First-principles data

Crystal	Symmetry	System	lab value	Method	Remark	Result
NaBa3SbO6	R-3c	-	-	r2SCAN, harmonic	-	ratio of the lowest phonon gap's upper edge to its lower (1 if there is no gap) by r2SCAN 1.04; top of the phonon spectrum by r2SCAN 615 cm⁻¹; lowest optical phonon at Γ (negative if imaginary) by r2SCAN 80 cm⁻¹; mean frequency of Sb's vibrations by r2SCAN 234 cm⁻¹; root-mean-square displacement of Sb along one axis at 298 K by r2SCAN 0.062 Å; root-mean-square displacement of Sb along one axis at 0 K by r2SCAN 0.0296 Å
Fe2N	Pnnm, No. 58	-	Fe2N (Pbcn): ordered moment 0.06 μB (for Fe, average moment per Fe); Fe2N (ζ, Pbcn): saturation moment per atom 0.033 μB (0 K)	r2SCAN	-	largest atomic moment 2.60 μB; magnetisation 0.00 T; size of the spin polarisation at Fermi level 0.0 %; lead of parallel spins over the best other order -27 meV per magnetic atom
CrAlSi	P4/mmm, No. 123	-	-	r2SCAN	-	energy of formation -0.19 eV per atom
KNaNb2O6	R3, No. 146	-	K0.5Na0.5NbO3 (alloy, Amm2): static permittivity 400 (ceramic, hot isostatically pressed, 99.78% dense)	r2SCAN+rVV10	-	static permittivity 49.0
RhAu3Sn4	P2/m, No. 10	-	-	r2SCAN+rVV10, from the optical spectrum	-	plasma energy of the free electrons 5.88 eV
Sr2NiO2Br2	I4/mmm, No. 139	-	-	r2SCAN+U+rVV10	-	calculated band gap 2.36 eV
NiP	Pbca	-	-	r2SCAN+rVV10	-	calculated band gap 0.00 eV
TiCCl4F4	P-1, No. 2	-	-	r2SCAN+rVV10	-	density 2.34 g/cm³; cohesive energy 4.07 eV/atom
Li3Sb	Fm-3m, No. 225	-	density 3.34 g/cm³ (β, BiF3 type, X-ray density)	r2SCAN	-	density 3.38 g/cm³; energy above competing phases 10 meV/atom; cohesive energy 2.55 eV/atom
FeBO3	Pnma, No. 62	compare: structure	FeBO3 (R-3c): volume 8.95 Å³/atom (diffraction)	RPBE	-	volume in RPBE 9.79 Å³ per atom; formation energy in RPBE -1.629 eV per atom; largest moment on an atom in RPBE 3.75 μB
RbMnTe2	I-4m2	-	-	r2SCAN, from the Fermi surface	-	mean plasma frequency 2.18 eV
BaMgSe2	Cmc2_1, No. 36	-	-	r2SCAN	-	electronic permittivity 4.57
Li2TlSb	Fm-3m, No. 225	-	-	HSE06 with spin-orbit coupling	-	band gap by HSE06 with spin-orbit coupling 0.20 eV; inversion energy by HSE06 (negative if inverted) -0.20 eV; topological band gap by HSE06 0.20 eV
ScRu2Si2	Pbcm	no spin	-	r2SCAN	-	energy of formation -0.85 eV per atom
O3-NaScO2	-	NSP calculation	-	r2SCAN	-	density 3.56 g/cm³; cohesive energy 5.81 eV/atom
PdPt2Hg	R-3m, No. 166	NSP calculation	-	r2SCAN	-	calculated band gap 0.00 eV
Ti2Mo3S10	P3m1	-	-	r2SCAN	-	volume 19.3 Å³ per atom
ordered In0.5Ga0.5P	P4/mmm, No. 123	-	-	PBE	doubtful	mean Fermi velocity 6.412 10⁵ m/s
NaCl-type BaO	-	-	BaO (phase not stated): electron mass 0.59 m_e (600 K, Hall mobility)	WC	-	mean electron mass 0.49 electron masses
CsCl-type RuAl	-	under 2.5 GPa	RuAl (Pm-3m) at ambient pressure: volume 13.39 Å³/atom (diffraction)	PET-OMAD-S (machine-learned potential)	-	volume 13.0 Å³ per atom
TiCoAs2	P-3m1, No. 164	-	-	r2SCAN	-	density 6.82 g/cm³; cohesive energy 4.41 eV/atom; states at Fermi level 0.48 per eV per atom
AuAg2Sn	P3m1, No. 156	-	-	SevenNet-0 (machine-learned potential)	-	shear modulus (Hill average) 6.24 GPa; Young's modulus (Hill average) 18.16 GPa; elastic constant C11 67.55 GPa; elastic constant C12 61.68 GPa; elastic constant C13 66.30 GPa; elastic constant C33 113.0 GPa
Ca2HgZn2	I4/mmm, No. 139	-	-	r2SCAN	-	volume 25.0 Å³ per atom
WC-type NbN	P-6m2	+2% biaxial strain in the (11-20) plane	unstrained NbN (P-6m2): volume 10.44 Å³/atom (diffraction)	revPBE	-	volume 11.4 Å³ per atom